NaSbTe<sub>2</sub> (C2/m)
functional: LDA
calculated E<sub>gap</sub>: 0.6 eV
measured: NaSbTe2 (alloy, Fm-3m): band gap 0.47 eV

Mg<sub>6</sub>TiO<sub>8</sub> (Fm-3m)
functional: HSE06
calculated E<sub>gap</sub>: 5.5 eV

CuInSe<sub>2</sub> (copper indium selenide) (P3m1)
functional: LDA
calculated E<sub>gap</sub>: 0.0 eV
measured: CuInSe2 (chalcopyrite, I-42d): band gap 1.02 eV

KCrP2S7 (C2)
functional: HSE06
calculated E<sub>gap</sub>: 3.0 eV

Ga<sub>2</sub>In<sub>2</sub>P<sub>3</sub>As (Cmm2), ordered Cmm2 structure
functional: sX-LDA
calculated E<sub>gap</sub>: 1.0 eV

Bi<sub>3</sub>Sb<sub>3</sub>Se<sub>4</sub>S<sub>2</sub>Te<sub>3</sub> (P1)
functional: HSE06+D3
calculated E<sub>gap</sub>: 1.2 eV

Ta<sub>2</sub>Mn (Cmcm)
functional: r2SCAN
calculated E<sub>gap</sub>: 0.0 eV

MgNiO2 (I41/amd)
functional: HSEsol
remark: not the ground state
calculated E<sub>gap</sub>: 3.2 eV

tetragonal barium molybdate(VI)
functional: DD-r²SCANH
calculated E<sub>gap</sub>: 7.0 eV
measured: optical gap 4.3 eV (scheelite, powder, solid-state synthesis at 900 C, crystallite size 154 nm, UV-Vis absorption)

BaPt<sub>2</sub>In<sub>2</sub> (I4/mmm), pressure: 3 GPa
functional: AM05
calculated E<sub>gap</sub>: 0.0 eV

K<sub>3</sub>FeOs<sub>2</sub>O<sub>9</sub> (P-3m1)
functional: HSE06
calculated E<sub>gap</sub>: 0.0 eV

SrO (strontium monoxide) (P6<sub>3</sub>/mmc), ε<sub>biax</sub> = +1% in the (11-20) plane
functional: PBEsol
calculated E<sub>gap</sub>: 3.0 eV
measured: unstrained SrO (Fm-3m): band gap 5.8 eV

NaVOF4 (P21/c)
functional: HSE06
calculated E<sub>gap</sub>: 5.4 eV

Ca<sub>3</sub>In<sub>2</sub>Ge<sub>3</sub>O<sub>12</sub> (Ia-3d)
functional: HSE06
calculated E<sub>gap</sub>: 4.6 eV

LiGaTeS (Cc)
functional: r2SCAN
calculated E<sub>gap</sub>: 2.6 eV

YCu<sub>3</sub>Te<sub>3</sub> (R-3)
functional: HSE06
calculated E<sub>gap</sub>: 1.3 eV
measured: YCu3Te3 (trigonal, P-3): band gap 0.72 eV (thermal gap from conductivity)

La<sub>5</sub>SbBi<sub>4</sub> (I4/m), uniaxial [001] strain of +1%
functional: PBEsol
calculated E<sub>gap</sub>: 0.0 eV

KSb (P21/c)
functional: HSE06
calculated E<sub>gap</sub>: 1.2 eV
measured: band gap 0.9 eV

TaRe<sub>2</sub>C<sub>2</sub> (R-3m)
functional: r2SCAN
calculated E<sub>gap</sub>: 0.0 eV

Pb<sub>2</sub>O<sub>3</sub> (dilead trioxide) (P2<sub>1</sub>/c)
functional: HSE06
calculated E<sub>gap</sub>: 2.1 eV

LaNi<sub>4</sub>ZnGa<sub>2</sub> (R-3m)
functional: r2SCAN
calculated E<sub>gap</sub>: 0.0 eV

Ba<sub>2</sub>AlBiO<sub>6</sub> (Fm-3m)
functional: r²SCANh
calculated E<sub>gap</sub>: 1.2 eV

IrCo<sub>3</sub>Ag<sub>3</sub>Cu (P-4m2)
functional: LDA
calculated E<sub>gap</sub>: 0.0 eV

Ba<sub>2</sub>BiMnO<sub>6</sub> (Fm-3m)
functional: HSE06
calculated E<sub>gap</sub>: 0.0 eV